## N1 O1 P1 [Cc], +1% biaxial strain in the (001) plane
r2SCAN results
mean atomic volume: 12.7 Å³/atom

## B1 N2 Ta5 [R-3m]
r2SCAN results
enthalpy of formation: -0.86 eV per atom

## Pd6Au2Zn3Cd [I4mm]
SevenNet-0 (machine-learned potential) results
remark: doubtful: it relaxed to a cell whose proportions differ from the given one's by over 8%
lowest zone-center optical phonon frequency (negative if imaginary): 48.30 cm⁻¹

## Fm-3m Ag(100) on P4/nmm BiOCl(001)
r²SCAN+rVV10 results
remark: this method failed a lab check: work of separation
work of separation: 0.451 J/m2

## Cl1 H1 O1 Sr1 [P6_3mc]
HSE06 results
calculated minimum vertical gap between the valence and conduction bands: 6.59 eV

## ZrCo2Ni [Cmcm]
r2SCAN results
plasma frequency ωp: 2.75 eV
Fermi velocity vF (rms): 2.34 ×10⁵ m/s
ρλ: 17.5 ×10⁻¹⁶ Ω m²
minimum plasma frequency: 1.95 eV
ωp,max: 3.41 eV
figure of merit ρλ along the optimal transport axis: 11.9 ×10⁻¹⁶ Ω m²

## Ba4 Ga5 Sn1 Sr1 [P-6m2]
r2SCAN results
interband ε2 averaged over 800–2500 nm: 20

## Rb2 S4 Te1 [C2/m]
r²SCAN+rVV10 shifted to the HSE06 gap results
calculated onset–gap separation (E_onset − E_gap): 0.10 eV
photon energy at which the direct absorption coefficient reaches 10 μm⁻¹: 2.64 eV
α at 589 nm (direct transitions only): 0.00 per μm
limiting efficiency of a 0.5-micrometre-thick solar cell based on the direct absorption spectrum: 12.4 %

## ordered GeTe0.75Se0.25 [R3m], Ge 3d XPS peak, reference: germanium, in space group 227
r2SCAN results
core-level binding energy referenced to the VBM: 29.85 eV
chemical shift of the core level: 0.49 eV
core-level shift excluding final-state screening: 0.53 eV
final-state contribution to the core-level shift: -0.05 eV

## Cu1 Pd1 Sc1 Y1 [Amm2]
optB88-vdW results
calculated energy gap: 0.00 eV

## Zr5Cu4Zn [P4/mmm]
r2SCAN results
first-neighbor distance r(Zr–Cu): 2.80 Å
first-neighbor distance r(Zr–Zn): 2.87 Å

## PtMo2S3Se3 [P3m1]
rVV10 results
lowest zone-center optical phonon frequency (negative if imaginary): 24.04 cm⁻¹

## Cu1 La1 Pd1 [C2/m]
r2SCAN results
g(EF): 0.60 per eV per atom

## Ag1 Ca2 [Pnma]
r2SCAN results
ε2 at 3 eV excluding the intraband (Drude) term: 2.0
ε2 at 5 eV excluding the intraband (Drude) term: 2.7

## Al1 Co1 Ir1 Ni1 [Pmmm]
r2SCAN results
remark: doubtful
mean atomic volume: 12.4 Å³/atom

## Cr1 Ir3 [Pm-3m]
r2SCAN results
maximum phonon frequency: 280 cm⁻¹
average phonon frequency: 166 cm⁻¹
Debye characteristic temperature from the first moment of the phonon spectrum: 318 K
maximum phonon gap width Δω_max: 0 cm⁻¹
phonon zero-point energy EZP: 30.8 meV/atom
isochoric specific heat capacity (298 K): 0.150 J g⁻¹ K⁻¹

## C6H14F4N2O2Zr [P-1]
r²SCAN+rVV10 results
energy above the hull (EAH): 140 meV/atom
cohesive energy (E_coh): 4.55 eV per atom
ρ_calc: 2.06 g cm⁻³

## Cs1 F6 K1 Nb1 [P-31c]
HSE06 results
calculated minimum vertical gap between the valence and conduction bands: 2.44 eV

## Bi5 Sb1 Sc6 [C2/m]
HSE06 results
calculated Eg (with SOC): 0.00 eV

## Ca1 Cu2 S4 Si1 [I-42m]
r2SCAN results
main Raman peak position: 285 cm⁻¹
area fraction of the most intense Raman line in per cent: 36
scattering efficiency per unit path length and solid angle of the strongest Raman peak: 1100 ×10⁻⁹ per cm per sr
Raman scattering efficiency integrated over the whole spectrum: 3000 ×10⁻⁹ per cm per sr
average electronic dielectric constant: 6.14

## Ag2 Pd5 Y1 [I4/mmm]
r2SCAN results
first-neighbor distance r(Pd–Ag): 2.81 Å
shortest Pd–Pd distance: 2.87 Å
first-neighbor distance r(Y–Pd): 2.87 Å

## Cu1 O4 Rh2 [I4_1/amd]
HSE06 results
largest atomic magnetic moment: 0.72 μ_B
saturation magnetisation μ_0M_s: 0.00 T
energy of the lowest non-ferromagnetic order relative to the ferromagnetic state: -4 meV per magnetic atom
observed: ordered moment 0.56 μB (for Cu, reduced by quantum fluctuations, at 4 K, by neutron diffraction, on a powder)

## Fe1 Si1 [Pm-3m], at 600 K
r2SCAN results
upper cut-off frequency enclosing 50% of the integrated spectral thermal conductivity κ(ω): 233 cm⁻¹
upper cut-off frequency enclosing 90% of the integrated spectral thermal conductivity κ(ω): 320 cm⁻¹

## xenotime-type LaPO4
r2SCAN results
avg. Bader vol. (La): 17.8 Å^3
avg. Bader vol. (P): 2.8 Å^3
avg. Bader vol. (O): 15.5 Å^3